Simulation summary

Within PBEsol, a CoPt2Pd(1 1 0) slab (space group P4/mmm) (thickness t = 3.8 Å) is found to have a density of states within about 0.2 eV of the Fermi energy of 1.502 states/eV per atom and a maximum local spin moment of 2.127 Bohr magnetons.
a Hf2Te3(10-11) slab (space group R-3) was studied in r²SCAN+rVV10, where its work function Φ equals 4.14 eV.
Within r²SCAN, Cu3Ga (space group P63/mmc) is found to have a net spin moment of 0.00 μB per atom.
Within r²SCAN with HSE06 band edges, the point defect Tb_Nd in NdEr3S6 (space group P2_1/m) (in the growth environment that most promotes this defect) is found to have an E_form (EF at midgap) of 0.05 eV.
Within r²SCAN, Rh4Al (space group I4/m) is found to have an elastic stiffness C16 of -36.3 GPa.
As measured, KCuHfS3 (Cmcm) has an optical gap of 1.7 eV (roughly, at an unstated temperature, by diffuse reflectance, on a powder). The point defect Sb_Hf in KCuHfS3 (space group Cmcm) (1/6 substitution) was studied in HSE06, where its calculated width of the largest electronic gap close to EF equals 1.432 eV and its calculated electronic gap between occupied and empty levels equals 0.000 eV.
Within r²SCAN, Ca2NiAl3 (space group P6_3/mmc) is found to have an energy width ΔE of the hyperbolic window of 0.00 eV and a mean ε2 over 800–2500 nm (interband only, no Drude term) of 33.
Within HSE06, CsRb2YF6 (space group C2/m) is found to have a calculated VBM–CBM gap of 7.99 eV.